First-principles data

| compound | space group | system | theory | remark | result | measured |
|---|---|---|---|---|---|---|
| Ga2Pd5Y (101) surface | I4/mmm, No. 139 | a half layer of Pd termination above Pd and Ga | DFT-r2SCAN | - | work function φ 4.4 eV | - |
| hexagonal CdSe (10-10)/cubic ZrO2 (111) | - | - | r2SCAN+rVV10 | - | work of separation W_sep 0.440 J m⁻²; minimum distance across the interface d_min 2.25 angstrom; interface dipole 0.711 eV | - |
| antiperovskite InCe3C | - | - | r2SCAN+rVV10 | - | bulk modulus B 62 GPa | - |
| Cd4S3O | P-43m | - | DFT-r2SCAN | - | lattice thermal conductivity (κxx + κyy + κzz)/3 at 300 K 7.114 W/m·K; κl,avg (300 K, no isotope scattering) 7.320 W/m·K | - |
| SnPb4SeTe4 | I4/mmm, No. 139 | - | DFT-PBEsol | - | mean atomic volume 32 Å³ per atom | - |
| GaBN2 | P-4m2, No. 115 | - | RPA@r2SCAN | doubtful: the cell and its end members may not have kept one structure | ΔH_mix relative to BN (F-43m) and GaN (F-43m) 359.0 meV per atom | - |
| 33.3La2O3·60HfO2·6.7PbO glass | - | - | r2SCAN with HSE06's shift | a learned potential made the glass | theoretical Tauc gap energy ET 4.60 eV; index of refraction (n) for 633 nm light 2.091 | - |
| LaRbSeS | R3m, No. 160 | - | r2SCAN+rVV10 | - | ΔHf -2.1 eV/atom | - |
| CdMnGa4Se8 | P-4 | - | r2SCAN+rVV10 | - | highest magnetic moment on any atom 4.30 μ_B; volume magnetization μ0M 0.00 T; energy by which FM order is favored over the best competing order -6 meV per magnetic atom | - |
| Y3Se4 | C2/m, No. 12 | - | r2SCAN+rVV10 | - | ΔHf -2.2 eV/atom | - |
| CaLaCoFeO6 | Pc | - | r2SCAN+U | - | single-crystal elastic constant C46 0.8 GPa | - |
| SnAu4Ag | C2/m, No. 12 | - | DFT-r2SCAN | - | theoretical E_gap 0.0 eV | - |
| RbKCdS2 | I-4m2 | - | DFT-PBEsol | without LO-TO splitting | highest phonon wavenumber at q = 0 (without LO–TO splitting) 307 cm-1 | - |
| AlInSb2 | I-42d, No. 122 | In antisite on the Al site (InAl), at the defect's most favorable μ limit | r2SCAN+rVV10 with HSE06 band edges | - | E_f(q = 0, EF = E_VBM) 0.04 eV | - |
| Y2TeSeS | C2/m, No. 12 | - | r2SCAN+rVV10 shifted to the HSE06 gap | - | refractive index for 589 nm light polarised at an angle of 12° to the a-axis 2.80; 589 nm refractive index for polarization 54° off the c-axis 2.96; refractive index at 589 nm for light polarized along b 3.01 | - |
| Al3GaCa2 | R-3m, No. 166 | - | DFT-r2SCAN | - | imaginary part of the interband dielectric function at 3 eV 12; imaginary part of the interband dielectric function at 5 eV 6.3 | - |
| cubic ZrO2 (111)/GaGeTe (0001) | - | - | r2SCAN+rVV10 with HSE06 band edges | - | ΔEv (ZrO2 relative to GaGeTe) -3.33 eV; ΔEc (ZrO2 relative to GaGeTe) 0.86 eV | - |
| Pt0.619W0.381Se2 | P-3m1 | random alloy | r2SCAN+rVV10 | - | average Pt–Se bond length 2.52 angstrom; average W–Se bond length 2.58 angstrom | - |
| R32 Ni3Se2(10-11) on F-43m ZnS(110) | - | - | r2SCAN+rVV10 | this method failed a lab check: work of separation | work of separation W_sep 0.36 J m⁻² | - |
| SnCO3 | Pnma, No. 62 | 119Sn Mössbauer spectrum | DFT-r2SCAN | - | isomeric shift of Sn referred to CaSnO3 or SnO2 3.80 mm/s; quadrupole splitting (QS) at the Sn site 1.13 mm/s; EFG tensor eigenvalue Vzz for Sn -13.3 ×10²¹ V/m²; Sn quadrupolar asymmetry parameter ηQ 0.41 | - |
| Mg3Sb2 | R-3c, No. 167 | - | r2SCAN+rVV10 | - | shear elastic modulus 21.9 GPa; modulus of elasticity 55.6 GPa; lateral contraction ratio ν 0.27; ρ 3.87 g/cm^3; hydrostatic bulk modulus 37.2 GPa; universal anisotropy index A^U 0.69 | Mg3Sb2 (P-3m1): shear modulus = 15.7 GPa (resonant ultrasound spectroscopy), Young's modulus = 41 GPa (approximate value); Mg3Sb2 (hexagonal, P-3m1): density = 3.99 g/cm³ (298 K); Mg3Sb2 (trigonal CaAl2Si2-type, P-3m1): bulk modulus = 38 GPa (300 K, equation of state fit to powder XRD) |
| BiPd2La2 | P4/mbm, No. 127 | - | r2SCAN+rVV10 | - | theoretical band gap with SOC 0.00 eV | - |
| NbGa3 (001)/ZnGa2Se4 (100) | - | - | r2SCAN+rVV10 | this method failed a lab check: work of separation | work of separation W_sep 1.10 J m⁻² | - |
| MgSrPF | P4/nmm, No. 129 | - | mBEEF | - | ΔHf -2.3 eV/atom | - |
| CsYZnTe2Se | Cmcm | - | r2SCAN+rVV10 | - | Zn–Se nearest-neighbor distance 2.58 angstrom; Zn–Te nearest-neighbor distance 2.62 angstrom; Y–Se nearest-neighbor distance 2.90 angstrom; Cs–Se nearest-neighbor distance 3.71 angstrom | - |
| chalcopyrite GaAgSe2 | - | - | DFT-r2SCAN | - | ⟨ε_static⟩ 10.6; average polar phonon energy 25 meV; ⟨ħω_ph⟩ 17 meV | static permittivity = 10.48 (along c, 300 K, infrared) |
| Pd2B (101)/NbGe2 (0001) | - | - | r2SCAN+rVV10 | - | work of separation W_sep 2.69 J m⁻²; minimum distance across the interface d_min 2.36 angstrom; work function of Pd2B minus that of NbGe2 0.723 eV | - |
| TaCr2 | Fd-3m | - | DFT (LDA) | - | near-Fermi-level density of states (DOS, window half-width ≈ 0.4 eV) 1.087 states/eV per atom | - |
| TiRuCoGa | F-43m | - | RPA@r2SCAN | - | ΔHf -0.6 eV/atom | - |
| PdCsCl3 | C2/m, No. 12 | fixed CsPdBr3 cell | SevenNet-0 (machine-learned potential) | doubtful: it relaxed to a cell whose proportions differ from the given one's by over 8% | softest optical mode frequency at q = 0 (negative if unstable) -35.88 cm-1 | - |
| K2Se | Pnma, No. 62 | - | r2SCAN+rVV10 | - | ΔHf -1.3 eV/atom | K2Se (Fm-3m): formation enthalpy = -372.6 kJ/mol |
| HgCd4Te5 | R3m | - | AMSET without the carriers' screening of phonons (r2SCAN's bands fitted to HSE06's, with spin-orbit coupling) | - | POP share of the total hole scattering rate at 600 K (pure crystal) 93 %; p-type power factor anisotropy at 600 K (AMSET, best-axis peak over worst-axis value at the same doping) 1.8; p-type PF_max (AMSET, best axis, 600 K) 6.4 μW/(cm K²); AMSET electrical conductivity at 600 K for a hole concentration of 10¹⁹ cm⁻³ 32 S/cm; μp from AMSET at 600 K and 10¹⁹ holes/cm³ 20 cm²/Vs | - |